Computed values

| compound | space group | system | theory | remark | result | measured |
|---|---|---|---|---|---|---|
| AlB2-type YB₂ | - | +0.75% isotropic strain within the (10-10) plane | PBE | - | density of electronic states g(E) within roughly 0.2 eV on either side of the Fermi level 0.325 states/eV per atom; Fermi velocity averaged over the Fermi surface 6.027 10⁵ m/s | - |
| tetragonal NbTa₂VC₄ | P4/mmm | - | MACE-MPA-0 (machine-learned potential) | - | minimum optical phonon frequency ω_min at the Γ point (imaginary modes negative) 117.4 cm⁻¹ | - |
| rhombohedral CaMgHf₂N₄ | R-3m | - | r²SCAN | without LO-TO splitting | ω_max(Γ) 668 cm⁻¹ | - |
| trigonal ordered Mg₀.₅Zn₀.₅O | P3m1 | Br_O defect (next to 3 Mg and 1 Zn), site fraction 1/16 | PBE | - | cell length a 3.353 Å; lattice constant c 10.73 Å; average distance from the impurity site to the 4 nearest atoms 2.473 Å; relative variation of the volume per atom 6.270 % | - |
| tetragonal CaCu₂F₈ | I422 | - | r²SCAN | - | shear modulus G 7 GPa; tensile modulus 20 GPa | - |
| NiAs-type SnCu | P63/mmc | - | SevenNet-l3i5 (machine-learned potential) | - | average volume per atom 19.3 Å3/atom | volume = 19.33 Å³/atom (diffraction) |
| Ba2HfO4 | I4/mmm | - | HSE06 | - | calculated lowest direct bandgap 5.07 eV; density ρ 7.36 g/cm3; energy above the lowest-energy combination of other phases -11 meV atom⁻¹ | - |
| tetragonal ordered Zr₀.₅Ti₀.₅O₂ | P4/mmm | - | PBE | - | harmonic average of the effective mass of holes over crystal directions 0.606 m_e | - |
| marcasite-type FeSe2 | Pnnm | -2.4% biaxial strain in the (100) plane | PBEsol | - | minimum optical phonon frequency ω_min at the Γ point (imaginary modes negative) 148.2 cm⁻¹; lattice thermal conductivity at 300 K, averaged over x, y and z 35.43 W m⁻¹ K⁻¹; average lattice thermal conductivity of the isotopically pure crystal at 300 K 42.01 W m⁻¹ K⁻¹ | unstrained FeSe2 (Pnnm): thermal conductivity = 7.96 W/(m K) (polycrystal, 99.7% dense, 300 K, less the electrons' part, laser flash) |
| Zr3CuH4 | P4/mmm | - | r²SCAN | - | total magnetic moment per atom 0.00 μB per atom | - |
| ZnTiN2 | Pna21 | - | HSE06 | - | calculated lowest direct bandgap 4.05 eV; density ρ 4.89 g/cm3 | - |
| L10 PtZn | - | - | r²SCAN | - | resistivity–mean free path product in the basal plane 13.03 10⁻¹⁶ Ω m²; out-of-plane (c-axis) ρλ product 8.063 10⁻¹⁶ Ω m² | - |
| tetragonal rutile SnO₂ | - | - | AM05 | - | average volume per atom 12.6 Å3/atom | volume = 11.91 Å³/atom (diffraction) |
| Rb6Pb2EuTe6 | R-3 | - | PBE | - | density ρ 4.09 g/cm3; energy above the lowest-energy combination of other phases 15 meV atom⁻¹; cohesive energy E_c 2.72 eV/atom; electronic density of states at the Fermi level N(E_F) 0.23 per eV per atom | - |
| orthorhombic RuOCl₂ | Immm | 2D sheet, 3-layer-thick film | LDA | doubtful | energy of cleavage 0.12 J/m^2 | - |
| InGaAlP3 | P3m1 | - | PET-OMAD-S (machine-learned potential) | - | minimum optical phonon frequency ω_min at the Γ point (imaginary modes negative) 52.20 cm⁻¹ | - |